At the PBE level, V7S8 (P-3m1) shows a B0 of 87 GPa.
At the r2SCAN level, UNiSi2 (Cmcm) shows a density of 8.93 g/cc, an energy above the convex hull of competing phases of -65 meV/atom, a cohesive energy of 5.52 eV atom⁻¹ and a total DOS at the Fermi energy of 0.56 per eV per atom.
According to PBEsol+D3(BJ), InAl2P3 (P3m1) has a directional harmonic mean hole mass ⟨1/mh*⟩⁻¹ of 0.297 m_e.
At the HSE06 level, NaFeO2 (sodium ferrite) (Pna21) shows a volume of 13.6 Å³ per atom. As measured, NaFeO2 (Pna21) has a volume of 13.60 Å³/atom (diffraction).
At the r²SCAN+rVV10 level, UNiSb2 (P4/nmm) shows a net spin moment of 0.00 Bohr magnetons per atom.
At the PBE level, LiLa4RhSi4 (P21/m) shows a maximum magnetic moment on an individual atom of 0.14 Bohr magnetons, a volume magnetization μ0M of 0.03 T, an absolute value of the spin polarization at EF of 32 % and a FM stabilisation energy against the most favourable competing order of 18 meV per magnetic atom.
According to optB86b-vdW, AuSiP (R3m) has a heat of formation of -0.18 eV atom⁻¹.
At the r2SCAN level, ThCoB4 (P4/mmm) shows a heat of formation of -0.63 eV atom⁻¹.
According to HSE06, Na2Fe(CO3)2 (R-3) has a calculated smallest valence-to-conduction band separation at the same k-point of 3.82 eV.
At the WC level, zinc-blende ZnS (F-43m) (at a pressure of 3 GPa) shows a volume of 18.5 Å³ per atom. Measurements on ZnS (F-43m) at ambient pressure find a volume of 20.51 Å³/atom (diffraction).
According to PBE, the (100) surface of Ti2Si3Ge (C2) (8.5 Å film) has an electronic DOS in a window of about ±0.2 eV centered on the Fermi energy of 0.487 states/eV per atom.
According to PBE, MgGeN2 (magnesium germanium nitride) (R3m) has a B0 of 129 GPa.
At the r²SCAN+rVV10 level, CaSiSe3 (P21/c) shows an energy above the convex hull of competing phases of 62 meV/atom.
According to PBEsol, LaRhSi3 (I4mm) has a clean-limit coherence length of 595 nm, an electron–phonon coupling constant times mean square phonon energy of 332 meV², a Fermi-surface variation of the superconducting energy gap Δ of 56 %, a defect-free London length λL of 57 nm and a logarithmic average phonon frequency ω_log of 22.0 meV.
According to PBEsol, Al3BAs4 (P-43m) has a density of 3.981 g/cc, an average nearest-neighbour interatomic distance of 2.262 Å, a cell parameter a of 5.466 Å, an average distance from Al to its 4 nearest neighbors of 2.447 Å and an average distance from B to its 4 nearest neighbors of 2.150 Å.
At the GLLB-SC level, hawleyite (cadmium sulfide) shows an electron effective mass of 0.17 m_e. Measurements on CdS (P63mc) find an electron mass of 0.2 m_e (at Γ).
At the r2SCAN level, K2CuAs (Cmcm) shows a volume of 27.7 Å³ per atom.
According to r2SCAN, IrRhAl2 (P4/mmm) (1/1 SL) has an orientationally averaged ρλ figure of merit of 20.11 10⁻¹⁶ Ω m², an in-plane ρλ product of 20.12 10⁻¹⁶ Ω m², a ρ0 × λ (∥ c) of 20.10 10⁻¹⁶ Ω m², a ν (Hill average) of 0.291, an isotropic aggregate VP of 5.931 km s⁻¹ and a transverse sound velocity vt of the polycrystalline aggregate of 3.221 km s⁻¹.
According to r2SCAN, HgPdF4 (P4/mbm) has a net spin moment of 0.00 Bohr magnetons per atom.
At the PBEsol level, RaAuH2 (P4/mbm) shows a logarithmic average phonon frequency ω_log of 11.3 meV, a defect-free London length λL of 58 nm, a clean-limit coherence length of 182 nm, a Fermi-surface variation of the superconducting energy gap Δ of 54 % and an electron–phonon coupling constant times mean square phonon energy of 2574 meV².
According to LDA, Ga3AlSb4 (R3m) (remark: doubtful: the gap is so narrow that the bands may be inverted) has a directional harmonic mean hole mass ⟨1/mh*⟩⁻¹ of 0.046 m_e.
According to r2SCAN, KInW2O8 (P-3m1) has a net spin moment of 0.00 Bohr magnetons per atom.
At the r2SCAN level, EuZrP2 (R-3m) shows a B0 of 88 GPa.
According to rev-vdW-DF2, alpha-tantalum hemicarbide (at a pressure of 6 GPa) has an electronic DOS in a window of about ±0.2 eV centered on the Fermi energy of 0.237 states/eV per atom.
According to PBEsol, Heusler HfCu2Al (Fm-3m) has a volume of 14.4 Å³ per atom.
According to PBE, Hf2TiCrN4 (P2/m) (+1.5% biaxial strain in the (100) plane) has a cell parameter a of 5.225 Å, a b-axis length of 3.183 Å, a lattice parameter c of 5.506 Å, a density of 9.938 g/cc, an average nearest-neighbour interatomic distance of 2.188 Å and a shortest N–neighbor distance in the first coordination shell of 2.169 Å.
At the r²SCAN+rVV10 level, AgCaTeF (P4/nmm) shows a density of 5.98 g/cc and a cohesive energy of 4.28 eV atom⁻¹.
At the r2SCAN level, LiAlS2 (lithium aluminum disulfide) (R-3m) shows a volume of 15.9 Å³ per atom.
At the r2SCAN level, TlPbLaF6 (P-6) shows a density of 7.53 g/cc and a cohesive energy of 4.83 eV atom⁻¹.
According to r²SCAN, for the best-conducting or the mean polarisation, ScNb3S5 (P3m1) has a lowest plasmon energy for the electric field along the most conductive direction or averaged over directions of 4.35 eV.
According to r²SCAN+D4, As2O3 (arsenic trioxide) (Pc) has a calculated smallest valence-to-conduction band separation at the same k-point of 4.40 eV. In the lab, As2O3 (monoclinic, P21/c) shows a band gap of 4.0 eV.
According to r2SCAN, LuCuSe2 (P2/m) has a density of 7.41 g/cc, an energy above the convex hull of competing phases of 15 meV/atom and a cohesive energy of 4.67 eV atom⁻¹. Measurements on LuCuSe2 (trigonal, P-3) find a density of 7.35 g/cm³ (X-ray).